Computed values

hexagonal K₃ZrIr₂O₉ (P6₃/mmc, No. 194), at 600 kelvin by DFT-r2SCAN -> lattice thermal conductivity 2.0 W/(m K), isotopically pure lattice thermal conductivity 2.0 W/(m K), lattice thermal conductivity in 100 nm grains 1.7 W/(m K), lattice thermal diffusivity 0.70 mm²/s, isochoric heat capacity 2.85 MJ/(m³ K), heat capacity weighted anharmonic linewidth percent of frequency 4.3
VO2 (I4/m), at 300 K by r2SCAN+U -> lattice thermal conductivity (a) 8.8 W/(m K), lattice thermal conductivity (b) 8.8 W/(m K), lattice thermal conductivity (c) 20 W/(m K) [expt.: VO2 (P21/c): thermal conductivity 3.5 W/(m K) (polycrystal, 99% dense, 295 K, laser flash)]
β-Ge₃N₄ (P6₃/m, No. 176), at 300 kelvin by DFT-r2SCAN -> lattice thermal conductivity 61 W/(m K), isotopically pure lattice thermal conductivity 71 W/(m K), lattice thermal conductivity in 100 nm grains 29 W/(m K), lattice thermal diffusivity 28 mm²/s, isochoric heat capacity 2.21 MJ/(m³ K), heat capacity weighted anharmonic linewidth percent of frequency 0.22
rhombohedral CoIn₂SnO₆ (R3, No. 146), at 600 kelvin by r2SCAN+U -> lattice thermal conductivity (a) 4.6 W/(m K), lattice thermal conductivity (b) 4.6 W/(m K), lattice thermal conductivity (c) 4.6 W/(m K)